Ti3GeC2 MAX phase: calculated and measured properties

Shear modulus: lab: 142 GPa (300 K, ultrasonic pulse echo); 135 GPa (300 K, resonant ultrasound spectroscopy); 145 GPa (polycrystal, 298 K, resonant ultrasound spectroscopy) | calculated: revPBE 124 GPa; PBE 129 GPa; LDA 145 GPa; r²SCAN+rVV10 140 GPa; MS2 142 GPa; PBEsol 139 GPa; RPBE 123 GPa; PBE0 141 GPa; HSEsol 153 GPa; r2SCAN 138 GPa; vdW-DF-cx 138 GPa; HSE06 146 GPa; vdW-DF3-opt2 134 GPa; vdW-DF2 106 GPa
Poisson's ratio: lab: 0.19; 0.196 (polycrystal, 298 K, resonant ultrasound spectroscopy) | calculated: OFR2 0.211; vdW-DF3-opt2 0.207; PBE0 0.208; vdW-DF-cx 0.206; HSE06 0.201; LAK 0.201; PBE 0.205; revTPSS 0.2; LDA 0.209; r2SCAN 0.206; vdW-DF2 0.212; optB88-vdW 0.21; PBEsol 0.206; RPBE 0.203
Debye temperature: lab: 725 K (polycrystal, 96% dense, from elastic constants, ultrasonic pulse-echo); 728 K (polycrystal, 95% dense, from elastic constants, resonant ultrasound spectroscopy); 670 K (312 MAX phase, calorimetric); 637 K (312 MAX phase, calorimetric) | calculated: r2SCAN 718 K
Resistivity at 300 K: lab: 28 μΩ cm (MAX phase, 300 K, residual resistivity ratio 5.6) | calculated: PBEsol 15.35 μΩ cm; r2SCAN 16.9 μΩ cm
Band gap: lab: 0 eV (MAX phase, a metal, no gap) | calculated: r2SCAN 0.00 eV; AM05 0.00 eV; LDA 0.00 eV; HSE06 0.00 eV; optB88-vdW 0.00 eV; PBEsol+DMFT 0.00 eV; rSCAN 0.00 eV; r²SCAN+D3(BJ) 0.00 eV; PBE 0.00 eV; HSE12 0.00 eV; PBEsol 0.00 eV; LDA+SOC 0.00 eV; OFR2 0.00 eV; PW91 0.00 eV
Highest zone-center phonon (calculated without LO-TO splitting): lab: 664 cm⁻¹ (highest Raman-active mode, A1g, Raman spectroscopy) | calculated: MS2 682 cm⁻¹; HSE06 700 cm⁻¹; r²SCANh 691 cm⁻¹; rVV10 643 cm⁻¹; PBE0 706 cm⁻¹; PBE 658 cm⁻¹; r²SCAN0 712 cm⁻¹; LDA 692 cm⁻¹; HSE06+D3 731 cm⁻¹; PBEsol 679 cm⁻¹; vdW-DF3-opt2 669 cm⁻¹; AM05 681 cm⁻¹; SCAN 681 cm⁻¹; r2SCAN 675.9 cm⁻¹
Transverse speed of sound: lab: 5.063 km/s (polycrystal, 96% dense, ultrasonic pulse-echo) | calculated: r2SCAN 5.04 km/s